DFT results

HSE06 gives CsLiOs2O8 (space group C2/m) a theoretical minimum direct band gap of 1.76 eV.
HSE06 gives hexagonal perovskite Ba3Ir2NiO9 a theoretical minimum direct band gap of 0.84 eV.
HSE06 gives CuHfInS4 (space group Imma) a theoretical minimum direct band gap of 1.30 eV, a theoretical band gap in the presence of spin-orbit coupling of 1.29 eV and a theoretical minimum direct band gap with spin-orbit coupling of 1.29 eV.
PBE0 gives B4K2O7 (space group P-1) a theoretical minimum direct band gap of 7.35 eV.
HSE06 predicts that C8H7BrN4 (space group Pca2_1) has a theoretical minimum direct band gap of 4.45 eV and a theoretical band gap in the presence of spin-orbit coupling of 4.45 eV.
HSE06 predicts that C16H8F2N2O2 (space group P2_1/c) has a theoretical minimum direct band gap of 1.56 eV and a theoretical band gap in the presence of spin-orbit coupling of 1.46 eV. Experimentally, C16H8F2N2O2 (P21/c) has an optical gap of 1.66 eV (film, 20 nm, UV-vis absorption).
GW (G₀W₀@r²SCAN) predicts that RbCa2Ta3O10 (space group P4/mmm) has a theoretical minimum direct band gap of 4.78 eV, a quasiparticle weight at the valence band maximum of 0.76, a QP renormalization factor Z_CBM of 0.82, a theoretical band gap in the presence of spin-orbit coupling of 4.28 eV and a theoretical minimum direct band gap with spin-orbit coupling of 4.72 eV.
HSE06+D3 gives tetragonal ADA (AsH6NO4) a theoretical minimum direct band gap of 6.56 eV.
HSE06 gives Li6STe2 (space group I4/mmm) a theoretical minimum direct band gap of 3.46 eV, a theoretical band gap in the presence of spin-orbit coupling of 2.98 eV and a theoretical minimum direct band gap with spin-orbit coupling of 3.20 eV.
HSE06 predicts that Li5AtCl4 (space group P3m1) has a theoretical minimum direct band gap of 3.21 eV, a theoretical band gap in the presence of spin-orbit coupling of 2.20 eV and a theoretical minimum direct band gap with spin-orbit coupling of 2.20 eV.
HSE06 gives Mg4PoSe3 (space group P-6m2) a theoretical minimum direct band gap of 1.00 eV.
HSE06 gives Hf3O3N2 (space group Cmc21) a theoretical minimum direct band gap of 4.68 eV, a theoretical band gap in the presence of spin-orbit coupling of 4.56 eV and a theoretical minimum direct band gap with spin-orbit coupling of 4.64 eV.